When MnF6 in P-1 is calculated with r²SCAN+U+rVV10, the magnetisation is 0.14 T. We ran PBEsol+DMFT on Ti₃W (0 0 1) in Cmcm (t_film = 4.4 Å) and found that its largest lasting moment of a d shell in the paramagnet is 0.237 μB, its largest instantaneous moment of a d shell is 1.671 μB and its mass enhancement of the quasiparticles is 1.205. When the neutral point defect Zn_V in VZn₇ in Fm3̄m (32 atoms per supercell) is calculated with PBEsol+DMFT, the largest lasting moment of a d shell in the paramagnet is 1.860 μB and the largest instantaneous moment of a d shell is 2.674 μB. We ran MACE-MPA-0 (machine-learned potential) on Ta₂GeC in P6₃/mmc and found that its lowest optical phonon at the zone centre (negative if imaginary) is 60.91 cm⁻¹. As measured, unstrained Y2SiO5 (C2/c) has an optical gap of 6.69 eV (8 K). When X2-yttrium monosilicate in C2/c (+1.5% (010) biaxial strain, out-of-plane dimension fixed) is calculated with DFT-r2SCAN, the calculated band gap is 5.32 eV. When the (110) surface of TlGaAlI3 in P21/m is calculated with r²SCAN+rVV10, the surface energy is 0.26 J/m². We ran r²SCAN with HSE06 band edges on MoSi2 on BAs(001) (remark: this method failed a lab check: a barrier's change between two contacts on one III–V crystal; this method failed a lab check: a barrier's change between two nitrides or other such compounds on Si or Ge) and found that its electron barrier is 1.58 eV and its hole barrier is 0.18 eV. We ran DFT-r2SCAN on La₂Al₃Sn₃ in Pmmm and found that its interband ε2 (3 eV) is 11 and its interband ε2 (5 eV) is 7.1. When C₁₆H₁₉BrO₃ in P1̄ is calculated with r²SCAN+rVV10, the distance to the next valence band is 0.01 eV. We ran DFT-r2SCAN on NiMo₃S₄ in P1̄ and found that its nearest neighbours (Ni–S) is 2.24 Å and its nearest neighbours (Mo–S) is 2.39 Å. When (H₃O)SbF₆ in I2₁3 is calculated with r²SCAN+rVV10, the energy above hull is 0.0 meV/atom, the cohesive energy is 3.66 eV/atom, the density is 3.44 g/cm³ and the formation energy with spin-orbit coupling is -2.025 eV/atom. We ran r²SCAN+rVV10 on Ta₁₁W₅Pb in P4/nmm and found that its mean surface energy of the equilibrium shape is 0.62 J/m², its share of the equilibrium shape on its main form of face is 86 %, its flatness of the equilibrium shape is 11.29, its elongation of the equilibrium shape is 1 and its sphericity of the equilibrium shape is 0.41. When Mg₂Cu₃Zn in P6₃/mmc is calculated with DFT-r2SCAN, the net moment is 0.00 μB per atom. When Ba₂Pd₄InSn₃ in P4̄m2 is calculated with DFT-r2SCAN, the colour CIELAB (L*) is 84, the colour CIELAB (a*) is -3, the colour CIELAB (b*) is 23 and the colour CIELAB (C*) is 23. When CaLaRu2Ge2 in P4mm is calculated with DFT-r2SCAN, the interband ε2 (3 eV) is 9.8 and the interband ε2 (5 eV) is 8.5. When AcNiRuO₆ in P312 is calculated with r²SCAN+U, the gap slope with pressure is 2.5 meV/GPa, the calculated gap slope with log volume is -0.37 eV, the calculated least direct gap slope with log volume is -0.39 eV, the log moment slope with log volume is 0.15 and the hydrostatic bulk modulus is 148 GPa. When TbCu₂Si₂ in I4/mmm is calculated with DFT-r2SCAN, the interband ε2 (3 eV) is 15 and the interband ε2 (5 eV) is 9.9. When MgTi₂ON₂ in I4/mmm is calculated with DFT-r2SCAN, the bulk modulus is 241 GPa. When Sr₂CaTaO₆ in P2₁/c is calculated with DFT-r2SCAN, the elastic constant (C11) is 193 GPa, the elastic constant (C12) is 89.0 GPa, the elastic constant (C13) is 77.3 GPa, the elastic constant (C22) is 187 GPa, the elastic constant (C23) is 69.8 GPa and the elastic constant (C33) is 196 GPa. When La3Mg3PdAu2 in P-62m is calculated with DFT-r2SCAN, the resistivity times mean free path along worst axis is 17.3 ×10⁻¹⁶ Ω m². We ran DFT-r2SCAN on BaZrO₃ (BZO) in I4/mcm and found that its electrons per atom (filled shells, Ba 5p) is 5.9, its band centre from the valence band top (filled shells, Ba 5p) is -10.62 eV, its electrons per atom (filled shells, Zr 4d) is 1.8, its band centre from the valence band top (filled shells, Zr 4d) is -2.70 eV, its electrons per atom (filled shells, O 2p) is 5.1 and its band centre from the valence band top (filled shells, O 2p) is -1.65 eV. We ran HSE06 with spin-orbit coupling on Bi2O3 in P-421c and found that its excess of the least direct gap over the band gap by HSE06 with spin-orbit coupling is 0.00 eV and its narrowing of HSE06's band gap by spin-orbit coupling is 0.14 eV. We ran DFT-r2SCAN on Na₂Si₂O₅ (sodium disilicate) in P2₁/c (absolute temperature 300 K) and found that its lattice thermal conductivity within one 100 nm grain (a) is 3.4 W/(m K), its lattice thermal conductivity within one 100 nm grain (b) is 3.9 W/(m K) and its lattice thermal conductivity within one 100 nm grain (c) is 1.6 W/(m K). When I4/mmm OsAl2(101) on P-3m1 MgAl2C2(0001) is calculated with r²SCAN+rVV10, the work of separation is 2.28 J/m², the shortest distance across is 2.08 Å and the interface dipole is 0.93 eV. In experiments on EuTiO3 (Pm-3m), the Young's modulus is 280 GPa (from the resonant ultrasound elastic moduli of Li et al.), the C11 is 307.2 GPa (cubic perovskite, single crystal, 288 K, resonant ultrasound spectroscopy) and the C12 is 107.1 GPa (at 288 K, by resonant ultrasound spectroscopy, on a single crystal). We ran DFT-r2SCAN on EuTiO3 in Pm-3m and found that its isotropic shear modulus is 114 GPa, its isotropic Young's modulus is 287 GPa, its isotropic Poisson's ratio is 0.256, its elastic constant C11 is 365 GPa, its elastic constant C12 is 111 GPa and its elastic constant C13 is 111 GPa. We ran r²SCAN+U on CuAuCrO₅ in Pnma and found that its density is 5.88 g/cm³ and its energy above competing phases is 30 meV/atom. We ran DFT-r2SCAN on K₂AgClF₆ in P1̄ and found that its electron density of states mass is 4.7 m_e, its effective density of conduction states at 300 K is 2.6e+20 per cm³, its distance to the next conduction band is 2.87 eV, its hole mass is 7.1 m_e, its hole density of states mass is 13 m_e and its effective density of valence states at 300 K is 1.2e+21 per cm³. We ran r²SCAN+rVV10 on AlSb (100) on CuInTe₂ (001), fit 3 and found that its shortest distance across is 2.53 Å. We ran DFT-r2SCAN on Zr₂IrCu in Fm3̄m and found that its volume is 17.6 Å³ per atom. When TlCaBiI6 in P312 is calculated with r²SCAN shifted to the HSE06 gap with spin–orbit coupling, the calculated onset above band gap is 0.26 eV, the onset of direct absorption at 10 per μm is 2.39 eV, the direct absorption at 589 nm is 0.00 per μm and the efficiency of an ideal solar cell 0.5 μm thick by direct absorption is 16.6 %. When La(CN₂)Br in P2₁/m (absolute temperature 600 K) is calculated with DFT-r2SCAN, the median free path (heat carriers) is 8.7 nm, the median speed (heat carriers) is 2.4 km/s and the median lifetime (heat carriers) is 3.6 ps. We ran r²SCAN+U on Rb4PuO5 in I4 and found that its energy above hull is 23 meV/atom and its density is 5.29 g/cm³.